1. Ti4AgIn [Cmmm]: r²SCAN Ag-site V_zz -11.1 ×10²¹ V/m², asymmetry parameter η of the Ag EFG tensor 0.02, In-site V_zz -13.7 ×10²¹ V/m², asymmetry parameter η of the In EFG tensor 0.03, absolute value of the nuclear quadrupole coupling constant of indium 255 MHz, highest In NQR frequency 42.5 MHz
2. Na₂RbPS₄ [I4̄2m, tetragonal]: r²SCAN+SOC mean atomic volume 26 A^3/atom
3. Ba₄GeI₃ [P2/c, monoclinic]: r²SCAN+rVV10 Ge-site V_zz 0.95 ×10²¹ V/m², asymmetry parameter η of the Ge EFG tensor 0.81, absolute value of the nuclear quadrupole coupling constant of germanium 4.48 MHz, highest Ge NQR frequency 0.706 MHz
4. Cu₃WAs₂ [P4̄m2, tetragonal]: GGA-PBEsol E_form 0.1 eV/atom
5. SrZnPF [P4/nmm, tetragonal]: HSE calculated band gap 1.8 eV
6. BaSrZn₂Sn₂ [P3̄m1, trigonal], (0001)-plane biaxial strain: -1.6%: GGA-PBEsol near-Fermi-level density of states (DOS, window half-width ≈ 0.2 eV) 0.286 states/eV per atom, E(ε) − E(0) 4.126 meV per atom, average in-plane stress (tensile positive) -1.417 GPa
7. Pt₂IrO₆ [Pmma, orthorhombic], ISPIN = 1: r²SCAN mean atomic volume 11 A^3/atom
8. Ti₆VIn [R3̄m, rhombohedral]: r²SCAN reflectance trough wavelength 460 nm, reflectance R(λ_dip) 48 %
9. pentalithium aluminate [Pmmn, orthorhombic]: r²SCAN net spin moment 0.0 μ_B/atom
10. Ba₃SrTa₂O₉ [P3̄m1, trigonal], (101̄0)-plane biaxial strain: -1.2%: HISS mean atomic volume 15 A^3/atom; vs measured: unstrained Ba3SrTa2O9 (P63/mmc): volume = 16.34 Å³/atom (diffraction)
11. iron(II) tantalate [C2/m, monoclinic], (010)-oriented surface, film thickness 5.6 Å: MACE-MPA-0 (machine-learned potential) specific surface energy 0.9 J/m^2
12. SiSeS [P2₁/c, monoclinic]: r²SCAN ε_elec from r2SCAN 4.75
13. vanadyl arsenate [Pnma, orthorhombic], (013)-oriented surface: r²SCAN specific surface energy 0.6 J/m^2
14. amorphous 64.8HfO₂-13.6Al₂O₃-21.6MgO (mol%): r²SCAN+rVV10 (remark: a learned potential made the glass) optical relative permittivity ε_opt 3.78, relative permittivity ε_r (static) 15.3
15. chalcopyrite MgSiP2 [I-42d], gap: G0W0, wavelength: 589, thickness: 500: an independent-particle absorption spectrum (r²SCAN, shifted to G0W0's gap) calculated offset of the absorption edge above E_g 0.87 eV, refractive index at 589 nm 2.88, birefringence (λ = 589 nm) 0.033
16. lithium tantalate [R3c, rhombohedral], migration of the vanadium interstitial, rhombohedral, q = +5: HSE (remark: The lowest form's or the saddle's largest moves, in the smaller cell and then in HSE06, add up to over 0.8 Å, so HSE06's value is less sure) E_m (3D) 3.15 eV
17. IrAuZn₂ [Cmmm, orthorhombic]: r²SCAN real part of the dielectric function at 633 nm -3.0, dielectric loss factor ε″ at 633 nm wavelength 17
18. wurtzite aluminum nitride, Pt substituting for Al (Pt_Al): HSE (+2/+1) CTL above the VBM 0.59 eV, (+2/+1) CTL below the CBM 5.01 eV, (+1/0) CTL above the VBM 1.60 eV, (+1/0) CTL below the CBM 3.99 eV, (0/-1) CTL above the VBM 2.83 eV, (0/-1) CTL below the CBM 2.76 eV
19. ZnGa₂GeAs₄ [I4̄2m, tetragonal]: HSE06+D3 calculated direct band gap 1.43 eV, calculated band gap with SOC 1.33 eV, ρ 5.46 g/cm^3, E_compound − E_competing phases 3 meV per atom
20. Sn(110) on top of LaRh(010): r²SCAN+rVV10 work of separation 1.97 J/m^2, shortest distance across the interface 2.67 Å, contact potential difference 1.66 eV
21. LaCrReO6 [P-31c]: r²SCAN+U DOS effective mass m_d* of the conduction band 2.2 m₀, electron effective density of states (Nc) at 300 K 8e+19 per cm³, energy difference from the first conduction band to the next with the same spin 0.10 eV, m_h 14 m₀, density-of-states mass m_d* for holes 11 m₀, N_v at 300 K 8.9e+20 per cm³
22. perovskite NaOsO₃: r²SCAN frequency of the highest phonon mode 810 cm^-1, centroid of the phonon DOS 343 cm^-1, Debye temperature from the mean phonon frequency 658 K, width of the widest forbidden frequency range between phonon bands 135 cm^-1, zero-point energy 63.8 meV per atom, specific heat at constant volume at 298 K 0.374 J/(g K); vs measured: Debye temperature = 462 K (from the low-temperature heat capacity, on a compressed powder)
23. Fe₃Cr₃W₈N₁₆ [P3̄m1, trigonal]: r²SCAN (remark: the magnetic order is undecided) net spin moment 0.3 μ_B/atom
24. OsO₂Br₂ [I4/mmm, tetragonal]: r²SCAN+rVV10 E_form -0.7 eV/atom